First-principles data

formula & symmetry & case & theory & remark & result & measured \\
\hline
NaCl-type HLi & - & P = 10 GPa & PBEsol & without LO-TO splitting & ω_max(Γ) 822 cm-1 & HLi (Fm-3m) at ambient pressure: highest zone-centre phonon 590.4 cm⁻¹ (zone-centre TO phonon) \\
ClLaO & #129 & P = 3 GPa & PBEsol & - & lowest zone-center optical phonon frequency (negative if imaginary) 124.0 cm-1; average lattice thermal conductivity at 300 K 7.440 W/(m K); κL perpendicular to c at 300 K 9.393 W/(m K); κL,c(300 K) 3.536 W/(m K); isotropic average of the lattice thermal conductivity tensor at 300 K in the absence of isotopic disorder 7.539 W/(m K) & - \\
Li5Sb & #191 & - & r2SCAN & - & net spin moment 0.00 Bohr magnetons per atom & - \\
F6MgPb2 & #156 & - & r2SCAN+rVV10 & - & density ρ 7.64 g cm⁻³; formation energy with respect to competing phases 49 meV per atom; atomisation energy per atom 4.46 eV/atom & - \\
O2SeYb2 & #164 & - & r2SCAN & - & density ρ 9.13 g cm⁻³; atomisation energy per atom 5.44 eV/atom; density of states at the Fermi level 0.94 per eV per atom & - \\
BiCo3Li2O8 & #166 & - & r2SCAN+U & - & relative contribution of phonon coherences to the lattice thermal conductivity at 300 K (BTE, r2SCAN+U) 1 %; r2SCAN+U BTE phonon thermal conductivity κph in the direction of poorest heat conduction at 300 K 23.94 W/(m K); lattice thermal conductivity anisotropy κ_max/κ_min at 300 K (r2SCAN+U, BTE) 1.06; mean phonon Γ/ω (r2SCAN+U, 300 K) 0.7 %; r2SCAN+U BTE 4ph share of heat-carrying phonon scattering at T = 300 K 4 %; largest principal value of the r2SCAN+U BTE lattice thermal conductivity tensor at 300 K 25.28 W/(m K) & - \\
ordered W0.5Mo0.5F3 & #14 & - & r2SCAN+U & - & density ρ 5.75 g cm⁻³ & - \\
AgPo2 & #205 & - & r2SCAN & - & density ρ 9.35 g cm⁻³; formation energy with respect to competing phases 66 meV per atom; atomisation energy per atom 2.36 eV/atom; density of states at the Fermi level 0.64 per eV per atom & - \\
CoMn & #221 & double counting: fixed, kelvin: 600 & PBEsol+DMFT at 600 K with a fixed double counting & - & magnetic-ion character at the poorer band edge in DMFT, set to 0 if gapless or if a wide band determines the gap 0.0 %; average long-lived magnetic moment of the Mn atoms from DMFT 3.2 Bohr magnetons & - \\
α-GeSe & #62 & 2D sheet, 2L & PBE & - & valence band maximum below the vacuum level 4.50 eV & GeSe (orthorhombic layered, Pnma): surface ionisation energy 5.48 eV (XPS) \\
Cs3Au3Bi2 & R-3m & - & r2SCAN+rVV10 & - & density ρ 7.95 g cm⁻³; formation energy with respect to competing phases -19 meV per atom; atomisation energy per atom 2.81 eV/atom & - \\
alpha-MnS & #225 & - & r2SCAN+rVV10 & - & heat of formation -1.09 eV/atom & formation enthalpy -207.1 kJ/mol (298 K, HF solution calorimetry) \\
full-Heusler AlRu2Ti & - & - & LDA & - & mean density of states in a window of roughly ±0.2 eV centred on EF 0.863 states/eV per atom; average electron speed at the Fermi level 3.451 10⁵ m/s & - \\
BaGaH5 & P21212 & - & r2SCAN & - & net spin moment 0.00 Bohr magnetons per atom & - \\
ZnSiN2 & R-3m & -3% uniaxial strain along [1-100] & PBEsol & - & unit-cell edge length c 14.97 Å; density ρ 6.014 g cm⁻³; average nearest-neighbor distance ⟨dNN⟩ 1.930 Å; shortest Si–neighbor distance in the first coordination shell 1.866 Å; longest center-to-vertex distance in the Si coordination polyhedron 1.919 Å; mean strain normal to the load axis 0.741 % & - \\
AlGa2N3 & #156 & uniaxially strained by -3% along [11-20], zero transverse strain & HSE06@PBE & - & theoretical E_gap 3.74 eV & AlGa2N3 (alloy, P63mc): band gap 4.09 eV (film, photoluminescence peak) \\
CuLa2O6Ti & #123 & - & r2SCAN+U & - & highest magnetic moment on any atom 0.48 Bohr magnetons; saturation magnetization 0.00 T; energy of the lowest non-ferromagnetic order relative to the ferromagnetic state -77 meV per magnetic atom & - \\
CRe2 & #194 & - & r2SCAN & - & density ρ 18.48 g cm⁻³; atomisation energy per atom 7.65 eV/atom; density of states at the Fermi level 0.24 per eV per atom & - \\
AgGeLi & #194 & - & PBEsol & - & volume 16.4 Å³/atom & - \\
rock-salt TeYb & - & - & PBEsol, Reuss's bound at 300 K & - & bulk modulus in the Reuss approximation at 300 K calculated with the PBEsol functional 42.6 GPa & bulk modulus 46 GPa (298 K) \\
GeMnO3 & #12 & double counting: following, kelvin: 600 & PBEsol+DMFT at 600 K, paramagnetic & - & theoretical energy gap of the paramagnetic state from dynamical mean-field theory 2.9 eV; largest screened local moment along one axis from paramagnetic DMFT 4.8 Bohr magnetons; largest instantaneous local magnetic moment along one axis from DMFT 4.84 Bohr magnetons & - \\
AsO8PY2 & #119 & - & PBEsol & - & density ρ 4.557 g cm⁻³; average nearest-neighbor distance ⟨dNN⟩ 1.739 Å; unit cell dimension a 6.985 Å; unit-cell edge length c 6.149 Å; mean nearest-neighbour (NN) distance of phosphorus for a coordination number of 4 1.555 Å; mean nearest-neighbour (NN) distance of arsenic for a coordination number of 4 1.701 Å & - \\
ordered Mg0.5Zn0.5Se2C2N2 & #2 & - & r2SCAN & - & volume 19.6 Å³/atom & - \\
α-Li2O & - & P = 2 GPa & GW (G0W0 from PBE) & - & theoretical E_gap 7.47 eV & Li2O (Fm-3m) at ambient pressure: optical gap 6.6 eV (optical absorption) \\
Fe2MnO12V3 & #9 & - & r2SCAN+U & - & density ρ 4.56 g cm⁻³ & - \\
Ca3Cd4Si2 & Cm & - & r2SCAN & - & net spin moment 0.00 Bohr magnetons per atom & - \\
SiTi & #221 & - & r2SCAN & - & mean density of states in a window of roughly ±0.2 eV centred on EF 1.437 states/eV per atom; average electron speed at the Fermi level 2.596 10⁵ m/s; energy per atom referenced to the Pnma structure 578.5 meV per atom & - \\
YCo2Ge2 & I4/mmm & In substituting for Ge, 1 in 10 & optB86b-vdW & doubtful: the average over energy may be far from the value at the Fermi level itself, and can even change the other way & mean density of states in a window of roughly ±0.4 eV centred on EF 0.674 states/eV per atom & - \\
AsRu3Sb2Zr3 & #189 & - & r2SCAN & - & density ρ 9.13 g cm⁻³; formation energy with respect to competing phases 152 meV per atom; atomisation energy per atom 5.57 eV/atom; density of states at the Fermi level 0.81 per eV per atom & - \\
B2Nb & #166 & - & PBEsol, fully quasi-harmonic & - & fully quasi-harmonic average linear thermal expansivity at 300 K using the PBEsol functional 4.6 ×10⁻⁶ K⁻¹ & B2Nb (P6/mmm): linear thermal expansion coefficient 8 10⁻⁶/K (300 to 1300 K) \\
RbLuSe2 & R-3m & - & G0W0 from r2SCAN & - & smallest direct quasiparticle gap from G0W0 on top of r2SCAN 4.34 eV; Eg,dir − Eg (G0W0 on r2SCAN) 0.79 eV & - \\
CSn2Zr2 & #164 & - & r2SCAN & - & density ρ 7.11 g cm⁻³; formation energy with respect to competing phases 224 meV per atom; atomisation energy per atom 5.58 eV/atom; density of states at the Fermi level 0.88 per eV per atom & - \\